DFT results

1. LaMnAgGe$_{2}$ (I$\bar{4}$m2, no. 119): r2SCAN meta-GGA mean atomic volume 20 Å^3/atom
2. CuAl3As2Se2 (P-4m2), Mg on Al's site, site 2f at 0.5 0.5 0.25, in the growth that favours it most: r2SCAN with HSE06 band edges formation energy (E$_{F}$ = E$_{g}$/2) 0.57 eV
3. La3Ir3O11 (Pn-3): r2SCAN meta-GGA magnetization M 0.0 μB/atom
4. RbSc$_{3}$F$_{10}$ (Pmma, no. 51), (0 0 1) slab, terminated by half a layer of Sc, with Rb beneath, from the bulk band edges: r2SCAN meta-GGA valence band maximum below the vacuum level 8.8 eV
5. CaPdSi (P2$_{1}$/c, no. 14), (0 0 1) slab, Pd-terminated, with Ca beneath: r2SCAN meta-GGA E$_{vac}$ − E$_{F}$ 3.4 eV
6. Rb$_{2}$MnSnSe$_{4}$ (Fddd, no. 70): r2SCAN+rVV10 minimum Sn–Se interatomic distance 2.53 Å, minimum Mn–Se interatomic distance 2.57 Å, minimum Rb–Se interatomic distance 3.58 Å
7. MnPd$_{2}$Ag (P4/mmm, no. 123): r2SCAN meta-GGA principal component of the electric field gradient at the manganese site -0.83 ×10²¹ V/m², electric field gradient asymmetry η at the manganese nucleus 0.00, abs(C$_{Q}$) for Mn 6.62 MHz, highest ν$_{NQR}$(Mn) 1.99 MHz, principal component of the electric field gradient at the palladium site 3.43 ×10²¹ V/m², electric field gradient asymmetry η at the palladium nucleus 0.00
8. KZrS2 (R-3m), (10-17) surface: r2SCAN meta-GGA surface energy 0.5 J m⁻²
9. scandium carbodiimide (R$\bar{3}$c, no. 167), Zr dopant on a Sc site (ZrSc), in equilibrium with the host's decomposition products: r2SCAN with HSE06 band edges (remark: further charges may be stable) defect formation energy ΔH$_{D}$,q (q = +1, E$_{F}$ = E$_{V}$) -1.85 eV, defect formation energy ΔH$_{D}$,q (q = 0, E$_{F}$ = E$_{V}$) 1.89 eV, defect formation energy ΔH$_{D}$,q (q = -1, E$_{F}$ = E$_{V}$) 5.46 eV, defect formation energy ΔH$_{D}$,q (q = -2, E$_{F}$ = E$_{V}$) 9.73 eV
10. LaCo$_{2}$Cu (R$\bar{3}$m, no. 166): r2SCAN meta-GGA average cobalt spin moment with its induced spin polarisation included 1.15 μ_B
11. Cu$_{3}$Ag (P$\bar{1}$, no. 2): r2SCAN meta-GGA principal component of the electric field gradient at the silver site -0.45 ×10²¹ V/m², electric field gradient asymmetry η at the silver nucleus 0.50
12. C$_{12}$H$_{20}$S$_{6}$ (I4$_{1}$/a, no. 88): r2SCAN+rVV10 energy above hull (E$_{hull}$) 104 meV per atom, cohesive energy per atom 4.21 eV/atom, mass density 1.51 g/cm3
13. orthorhombic GeS(001) on a HfO$_{2}$(010) [Pbca] substrate: r2SCAN+rVV10 work of separation 0.51 J m⁻², shortest interatomic distance across the interface 2.16 Å, dipole-induced potential shift at the interface -0.27 eV
14. BaSnO2 (P21/c), electrons: HSE06 + SOC 600 K Seebeck coefficient when doped to 1e+18 carriers per cubic centimeter -553 μV K⁻¹, 600 K Seebeck coefficient when doped to 1e+19 carriers per cubic centimeter -356 μV K⁻¹, 600 K Seebeck coefficient when doped to 1e+20 carriers per cubic centimeter -176 μV K⁻¹, 600 K Seebeck coefficient when doped to 1e+21 carriers per cubic centimeter -60 μV K⁻¹
15. LaOs2Cd2C (P4/mmm): OFR2 enthalpy of formation 0.1 eV/atom
16. CuGeIrS4 (Imma), electrons: HSE06 + SOC highest power factor normalised by the relaxation time at 300 K with a Seebeck coefficient of magnitude no less than 100 microvolts per K 2.9 ×10¹⁰ W/(m K² s), highest power factor normalised by the relaxation time at 600 K with a Seebeck coefficient of magnitude no less than 100 microvolts per K 10 ×10¹⁰ W/(m K² s), highest power factor normalised by the relaxation time at 900 K with a Seebeck coefficient of magnitude no less than 100 microvolts per K 22 ×10¹⁰ W/(m K² s)
17. TaC(100)–ZrSe$_{2}$ monolayer interface: r2SCAN+rVV10 energy per unit area to separate the interface into unrelaxed slabs 1.06 J m⁻², out-of-plane spacing between the 2D layer and the electrode 2.80 Å, contact work function 3.71 eV, vacuum-level shift ΔE$_{vac}$ upon sheet adsorption 1.29 eV
18. CoGeS$_{4}$ (P1, no. 1): r2SCAN+rVV10 magnetization M 0.0 μB/atom
19. SrMg$_{5}$Ga$_{2}$ (Immm, no. 71), (0 1 1) slab, terminated by half a layer of Sr, with Mg beneath: r2SCAN meta-GGA surface energy 0.9 J m⁻²
20. Pd$_{3}$Bi$_{2}$S$_{2}$ (C2/m, no. 12): r2SCAN + SOC (remark: The undoped crystal's own electrons and holes change the coefficient by 10 μV/K or more up to 10²¹ per cm³ at 300 K, up to 10²¹ at 600 K and up to 10²¹ at 900 K, and the second set's often at heavier doping and lower temperature too. Those values, of which some even have their sign reversed, hang on the overlap, and on giving electrons and holes the same relaxation time. r2SCAN can close a real gap. HSE06 gives these bands no gap) electrical conductivity per relaxation time σ/τ of the undoped material at 300 K 170 ×10¹⁸ per Ω m s, electrical conductivity per relaxation time σ/τ of the undoped material at 600 K 160 ×10¹⁸ per Ω m s, electrical conductivity per relaxation time σ/τ of the undoped material at 900 K 160 ×10¹⁸ per Ω m s
21. aluminium nitride (P4$_{2}$/mnm, no. 136): r2SCAN meta-GGA root-mean-square displacement of Al along one axis at 0 K 0.042 Å, root-mean-square displacement of N along one axis at 0 K 0.048 Å
22. Li3HoSb2 (P-3m1), Sb vacancy, in the growth that favours it most: r2SCAN with HSE06 band edges (remark: further charges may be stable) formation energy (E$_{F}$ = E$_{g}$/2) 0.83 eV
23. BiScSeTe$_{2}$ (R$\bar{3}$m, no. 166): r2SCAN+rVV10+SOC (remark: doubtful: it includes the strain energy of another functional's geometry) enthalpy of formation -0.9 eV/atom
24. Nb2Ta2AlGa (P-3m1), 2 + 2 superlattice: vdW-DF-cx (remark: doubtful: it includes the strain energy of another functional's geometry) enthalpy of formation -0.2 eV/atom
25. a-La$_{0.57}$Y$_{0.43}$O$_{0.91}$N$_{0.39}$: r2SCAN with HSE06's shift (remark: a learned potential made the glass) calculated E$_{g}$ (Tauc) 3.042 eV, index of refraction (n) for 633 nm light 2.297
26. lanthanum monoxide (Fddd, no. 70): r2SCAN+rVV10 5d orbital population per La atom (occupied states) 1.4, mean energy of the filled lanthanum 5d states measured from the Fermi level -3.62 eV, 4f orbital population per La atom (occupied states) 0.2, mean energy of the filled lanthanum 4f states measured from the Fermi level -4.24 eV, 2p orbital population per O atom (occupied states) 4.7, mean energy of the filled oxygen 2p states measured from the Fermi level -5.05 eV
27. Pr(HF)(BF$_{4}$)$_{2}$F (P2$_{1}$/m, no. 11): r2SCAN meta-GGA (remark: has imaginary modes; without LO-TO splitting) highest optical phonon frequency at Γ 3289 cm-1
28. Hf$_{2}$RhAl$_{3}$ (R$\bar{3}$m, no. 166): r2SCAN meta-GGA bare Drude plasma energy 4.02 eV, smallest eigenvalue of the unscreened plasma frequency tensor 3.75 eV, lowest plasmon frequency 18.29 eV, Q$_{LSP}$ (−ε′/ε″) at 633 nm 0.23, solar absorptance of an opaque sample 41 %, visible light transmission (VLT) through a 10 nm film 27 %
29. Pd$_{8}$ZnP$_{2}$ (C2/m, no. 12): r2SCAN meta-GGA principal component of the electric field gradient at the zinc site 1.62 ×10²¹ V/m², electric field gradient asymmetry η at the zinc nucleus 0.85, abs(C$_{Q}$) for Zn 4.77 MHz, highest ν$_{NQR}$(Zn) 1.29 MHz, principal component of the electric field gradient at the phosphorus site -1.55 ×10²¹ V/m², electric field gradient asymmetry η at the phosphorus nucleus 0.87
30. Y3PdCu2 (P4/mmm): r2SCAN meta-GGA bare Drude plasma energy 4.93 eV, smallest eigenvalue of the unscreened plasma frequency tensor 4.20 eV, lowest plasmon frequency 11.79 eV, Q$_{LSP}$ (−ε′/ε″) at 633 nm 0.62, solar absorptance of an opaque sample 39 %, visible light transmission (VLT) through a 10 nm film 52 %
31. LaGa$_{2}$ (Fd$\bar{3}$m, no. 227): DFT (PBEsol) enthalpy of formation -0.6 eV/atom; vs experiment: LaGa2 (P6/mmm): formation enthalpy = -0.717 eV per atom (by direct synthesis calorimetry)
32. Ca$_{2}$YN$_{2}$ (R$\bar{3}$m, no. 166): r2SCAN+rVV10 mean atomic volume 20 Å^3/atom